{"compound": "CsSrDyBr₆", "space_group": "P3̄1c, #163", "method": "HSE06", "remark": "4f levels left out", "theoretical minimum vertical gap between the valence and conduction bands [eV]": 6.03}
{"compound": "SrCeInCl₆", "space_group": "P3̄1c, #163", "method": "r2SCAN+U", "theoretical minimum vertical gap between the valence and conduction bands [eV]": 2.15}
{"compound": "TaOIBrCl", "space_group": "C2/m", "method": "r2SCAN+rVV10", "theoretical minimum vertical gap between the valence and conduction bands [eV]": 1.76, "theoretical fundamental gap including spin–orbit effects [eV]": 1.68}
{"compound": "Na2MoCl6", "space_group": "R-3", "method": "r2SCAN+U+rVV10", "theoretical minimum vertical gap between the valence and conduction bands [eV]": 1.38}
{"compound": "CaNiMoO₄(O₂)", "space_group": "P2₁2₁2₁, #19", "method": "r2SCAN+U", "theoretical minimum vertical gap between the valence and conduction bands [eV]": 2.02}
{"compound": "ordered Mg₀.₇₅Cd₀.₂₅Se", "space_group": "P4̄3m, #215", "method": "GW (G₀W₀@r2SCAN)", "theoretical minimum vertical gap between the valence and conduction bands [eV]": 3.79, "renormalisation factor Z at the valence-band maximum": 0.78, "QP weight at the CBM": 0.82, "theoretical fundamental gap including spin–orbit effects [eV]": 3.67, "theoretical spin-orbit-corrected direct band-gap energy [eV]": 3.67}
{"compound": "CdGaSbTe", "space_group": "R3m, #160", "method": "HSE06", "theoretical minimum vertical gap between the valence and conduction bands [eV]": 0.69, "theoretical fundamental gap including spin–orbit effects [eV]": 0.41, "theoretical spin-orbit-corrected direct band-gap energy [eV]": 0.41}
{"compound": "CrSBr", "space_group": "Pmmn, #59", "method": "HSE06", "theoretical minimum vertical gap between the valence and conduction bands [eV]": 1.78, "lab value": "optical gap = 1.37 eV (20 K, exciton resonance from polarised reflectance)"}